Calculated properties

Calculations on AlLuO3 (Imma, No. 74) with HSE yield a formation energy of -3.43 eV/atom.
Calculations on Co2MgO4 (Cmcm, No. 63) with r²SCAN yield a formation energy of -1.71 eV/atom.
Calculations on Zn6SeS5 (P-62m, No. 189) with GGA-PBEsol yield a formation energy of -0.51 eV/atom.
In the lab, NbO2 (I41/a) shows a formation enthalpy of -794.24 kJ/mol. With HSE, we obtain for α-NbO2 (I41/a) a formation energy of -2.65 eV/atom.
With r²SCAN+U, we obtain for MnCu2F8 (Fmm2, No. 42) a formation energy of -2.08 eV/atom.
Calculations on Mg8Rh2Ir (C2/m) with r²SCAN yield a formation energy of -0.34 eV/atom.
Calculations on Ni6NbSc (P6_3/mmc, No. 194) with r²SCAN yield a formation energy of -0.34 eV/atom.
Calculations on VICl (C2/m, No. 12) with r²SCAN+U+rVV10 yield a formation energy of -1.17 eV/atom.
Calculations on InSc5N5 (P4/mmm, No. 123) with r²SCAN yield a formation energy of -1.86 eV/atom.
With SOGGA11, we obtain for GaIn4BP6 (C222, No. 21) (remark: doubtful: it includes the strain energy of another functional's geometry) a formation energy of -0.12 eV/atom.
With r²SCAN+rVV10, we obtain for NiGa2Se4 (P-3m1) a formation energy of -0.61 eV/atom.
Calculations on PbCdCu2S3Te (Cm, No. 8) with GGA-PBEsol yield a formation energy of -0.26 eV/atom.
With GGA-PBEsol, we obtain for SrY2Se2S2 (P2/m) (1 + 1 superlattice) a formation energy of -2.04 eV/atom.
With GGA-PBEsol, we obtain for SnIn2Ni5 (I4/mmm, No. 139) a formation energy of -0.09 eV/atom.
As measured, SnTiNi2 (Fm-3m) has a formation enthalpy of -187 kJ/mol (298 K, direct reaction calorimetry). Calculations on full-Heusler SnTiNi2 with BEEF-vdW yield a formation energy of -0.42 eV/atom.
With r²SCAN, we obtain for Li4MnU3Se8 (R-3m) a formation energy of -1.48 eV/atom.
With r²SCAN+rVV10, we obtain for FeTb7I12 (R-3, No. 148) a formation energy of -1.38 eV/atom.
Calculations on Ag3Cd (I4/mmm) with r²SCAN yield a formation energy of -0.05 eV/atom.
Calculations on SrCa7Ti8O24 (I-4m2) with HSE yield a formation energy of -3.26 eV/atom.
With GGA-PBEsol, we obtain for Pd6Se (R-3m, No. 166) a formation energy of -0.05 eV/atom.
With HSE, we obtain for Fe4CoZnO8 (F-43m, No. 216) a formation energy of -1.70 eV/atom.
Calculations on Hg2AgBSe4 (I-4, No. 82) with HSE yield a formation energy of -0.22 eV/atom.
Calculations on Ga5Ac3SiO14 (P3, No. 143) with r²SCAN yield a formation energy of -2.81 eV/atom.
Calculations on ZnCoIrZr (F-43m, No. 216) with HSE (remark: doubtful: it includes the strain energy of another functional's geometry) yield a formation energy of -0.47 eV/atom.
Calculations on Pb2NbO2(SeO3)2Cl (P21) with revPBE (remark: it relaxed far from the starting structure) yield a formation energy of -1.32 eV/atom.
Calculations on Y8Cu3Si3S21 (P21) with r²SCAN yield a formation energy of -1.58 eV/atom.
Calculations on BiSr3Br3 (I4_132, No. 214) with r²SCAN+rVV10 yield a formation energy of -1.94 eV/atom.
With r²SCAN+rVV10, we obtain for C9H10NO12Tb (P-1, No. 2) a formation energy of -1.09 eV/atom.
With HSE, we obtain for Ca2Tl2O5 (Cmc2_1, No. 36) a formation energy of -1.68 eV/atom.
Calculations on SnScSbS5 (P2_1/m, No. 11) with r²SCAN+rVV10 yield a formation energy of -0.96 eV/atom.
Calculations on a sheet of VTe2 (R3m) (1 layer) with vdW-DF2 (remark: doubtful: it includes the strain energy of another functional's geometry) yield a formation energy of -0.10 eV/atom.
Calculations on IrSe2 (Pnma) with rVV10 yield a formation energy of -0.29 eV/atom.